compound, source, unit-cell volume
"ErFeO3 (Pnma, Z = 4, diffraction)", lab-measured, "223 Å³, or 11.15 Å³ per atom"
"Sr5Nb5O17 (Pnnm, 54 atoms per cell, 295 K, diffraction)", lab-measured, "735.7 Å³, or 13.62 Å³ per atom"
"CuFe2S3 (Pnma, Z = 4, X-ray focusing powder camera)", lab-measured, "448.3 Å³, or 18.68 Å³ per atom"
"ScRh3 (Pm-3m, Z = 1, polycrystal)", lab-measured, "59.46 Å³, or 14.86 Å³ per atom"